DFT results

Formula; Symmetry; System; Functional; Remark; Result; lab value
monoclinic Hf2TiFe2Pd2As4; Pm; -; r2SCAN; -; states at the Fermi level 0.17 per eV per atom; -
amorphous Hf0.87Zr0.13O1.825N0.117; -; -; r2SCAN+rVV10; a learned potential made the glass; "Cahill-Pohl minimum thermal conductivity at 300 K 0.92 W/(m K); Cahill-Pohl minimum thermal conductivity at high temperature 1.0 W/(m K); longitudinal speed of sound 4.87 km/s; transverse speed of sound 2.51 km/s"; -
brannerite-type CdV2O6; C2/m; interstitial H, in the growth that favours it most; r2SCAN with HSE06 band edges; -; "formation energy with Fermi level at valence band top (charge +1) -2.16 eV; formation energy with Fermi level at valence band top (charge 0) 0.28 eV"; -
hexagonal MnBe2(10-10); P6_3/mmc; a half-occupied layer of Be termination above 2 Be and Mn2Be; r2SCAN; -; outer atoms move out from slab middle (Be) -0.14 Å; -
hexagonal Mn2Mo3O8; P6_3mc; -; r2SCAN; -; volume 11.4 Å³/atom; volume = 11.50 Å³/atom (diffraction)
cubic zirconia; Fm-3m; -; r2SCAN+D3(BJ); -; energy relative to the Pnma structure -21.64 meV/atom; -
monoclinic Mo3Rh6Pt; P2_1/m; -; r2SCAN; -; states at the Fermi level 0.83 per eV per atom; -
tetragonal NiPdAl2; P4/mmm; -; r2SCAN; -; resistivity times mean free path along worst axis 8.67 ×10⁻¹⁶ Ω m²; -
CuBe; Pm-3m; -; r2SCAN; -; "superconducting temperature at other mu star (0.10) 0.27 K; superconducting temperature at other mu star (0.16) 0.00 K"; -
Ba3Ga2HfO8; P-3m1; electrons; r2SCAN+SOC; -; "Seebeck coefficient at 900 K (doping 1e+18 per cm³) -534 μV/K; Seebeck coefficient at 900 K (doping 1e+19 per cm³) -338 μV/K; Seebeck coefficient at 900 K (doping 1e+20 per cm³) -158 μV/K; Seebeck coefficient at 900 K (doping 1e+21 per cm³) -88 μV/K"; -
cubic La12Ni6Ag; Im-3; -; r2SCAN; -; calculated band gap 0.00 eV; -
tetragonal indium arsenate (InAsO4); I-4; -; r2SCAN; -; volume 18.9 Å³/atom; -
K2Li14Zr3O14; Immm; at 300 K; r2SCAN; -; "cubic forces at classical thermal displacements percent of harmonic 18; four phonon percent of heat carrying phonons scattering 13; tunnelling percent of conductivity 27"; -
rhombohedral LiSm2FeO6; R-3; -; r2SCAN+U; -; net moment without 4f moments 0.00 μB per formula unit; -
monoclinic Sc15InHfSi15O56; C2; -; r2SCAN; -; "density 4.61 g/cm³; energy above competing phases 100 meV/atom; cohesive energy 6.70 eV/atom"; -
tetragonal Nb5Cr4Ru; P4/mmm; -; r2SCAN; -; "colour CIELAB (L*) 82; colour CIELAB (a*) -1; colour CIELAB (b*) 0.00; colour CIELAB (C*) 1"; -
Na4CeSc3Se8; R-3m; -; r2SCAN; -; "energy above hull 25 meV/atom; cohesive energy 4.39 eV/atom; density 4.27 g/cm³"; -
monoclinic NaAs2S3; Cm; -; HSE06; -; "calculated least direct gap 2.61 eV; calculated band gap with spin-orbit coupling 2.52 eV"; -
tetragonal V2In; I4/mmm; -; r2SCAN; -; formation energy -0.03 eV/atom; -
B2 HfRu; Pm-3m; uniaxial strain ∥ [111]: +1.5%; BLYP; -; volume 17.8 Å³/atom; unstrained HfRu (Pm-3m): volume = 16.90 Å³/atom (diffraction)
tetragonal K3(SeO4)F; I4/mcm; Sm at the K position, 8h site at (0.19, 0.69, 0); r2SCAN with HSE06 band edges; further charges may be stable; "zero phonon line (hole capture at charge 0) 3.75 eV; relaxation energy (hole capture at charge 0) 1.45 eV; mean phonon energy (hole capture at charge 0) 49 meV; lower bound on the Huang Rhys factor (hole capture at charge 0) 29.8; classical barrier to nonradiative capture (hole capture at charge 0) 0.91 eV; emission peak if radiative (hole capture at charge 0) 2.30 eV"; -
zinc-blende ZnSe; F-43m; -; GAM; -; calculated band gap 1.17 eV; band gap = 2.7 eV (p-type)
monoclinic copper germanium telluride (Cu2GeTe3); Cm; vanadium at the Ge position, on 1 of 5 sublattice sites; HSE06; -; "net spin moment of the cell 1.952 μB; largest spin moment on one atom 2.126 μB"; -
tetragonal LaYO2I2; P4mm; -; HSE06; -; "calculated least direct gap 4.61 eV; calculated band gap with spin-orbit coupling 4.08 eV; calculated least direct gap with spin-orbit coupling 4.25 eV"; -